Simulation summary

LDA predicts that Nb$_2$CP MAX phase has an electronic DOS in a window of about ±0.2 eV centered on the Fermi energy of 0.322 states/eV per atom.
r2SCAN+rVV10 gives orthorhombic potassium lutetium beryllium sulfide KLuBeS$_3$ (space group No. 63) a density of 4.00 g/cm^3, an energy above the lowest-energy combination of other phases of 50 meV/atom and a cohesive energy of 4.90 eV atom⁻¹.
r2SCAN+U gives monoclinic zinc manganese oxide Zn$_2$Mn$_3$O$_8$ (space group No. 12) a formation energy per atom of -1.83 eV atom⁻¹.
r²SCAN gives triclinic lithium magnesium borate (space group No. 2) a volume of 9.5 A^3/atom.
r2SCAN+rVV10 gives monoclinic AlTlSi$_3$P$_4$ (space group No. 8) a formation energy per atom of -0.20 eV atom⁻¹.
r²SCAN predicts that orthorhombic AgInBi intermetallic (space group No. 44) (-2% [010] uniaxial strain) has an electronic DOS in a window of about ±0.2 eV centered on the Fermi energy of 0.426 states/eV per atom, an average band velocity magnitude at E$_F$ of 9.622 10⁵ m/s and a uniaxial stress (tension positive) of -0.585 GPa.
HSE06@PBE predicts that MgZn2O3 (space group Imm2) (+2.4% uniaxial strain along [001], other dimensions held) has a calculated band-gap energy of 3.16 eV. In experiments on MgZn2O3 (alloy, P63mc), the band gap is 3.99 eV (film, optical transmission).
r2SCAN+U+rVV10 predicts that trigonal cesium nickel manganese chloride Cs$_2$NiMnCl$_6$ (space group No. 164) has a density of 3.66 g/cm^3 and an energy above the lowest-energy combination of other phases of 3 meV/atom.
GW (G0W0@PBE) gives c-boron monoarsenide (+2.4% [111] uniaxial strain) a calculated E$_g$ (direct) of 3.651 eV. When unstrained BAs (F-43m) is measured, the smallest direct gap is 4.12 eV (298 K, ellipsometry).
GGA-PBEsol predicts that face-centered cubic gold has an elastic modulus C$_{44}$ of 36.58 GPa, a polycrystalline Poisson's ratio ν (Hill average) of 0.433, a longitudinal acoustic velocity (polycrystalline average) of 3.297 km/s, a polycrystalline transverse sound velocity of 1.132 km/s and an elastic Debye temperature θ$_D$ of 149.1 K. In experiments on it, the C44 is 42 GPa (cubic, single crystal, 296.5 K), the Poisson's ratio is 0.44 (annealed), the longitudinal speed of sound is 3.24 km/s (polycrystal, 295 K), the transverse speed of sound is 1200 m/s (293 K, hard drawn) and the Debye temperature is 170 K (fcc, 298 K).
r²SCAN gives trigonal cobalt(II,III) sulfide (space group No. 164) a maximum local moment m$_{max}$ of 1.74 μ_B, a saturation magnetisation μ_0M_s of 0.00 T, a magnitude of the spin polarization at the Fermi level of 0.0 % and an energy change from FM to the most stable non-FM ordering of -149 meV per magnetic atom.
r2SCAN+rVV10 gives tetragonal barium calcium arsenide BaCaAs (space group No. 139) a volume of 32.0 A^3/atom.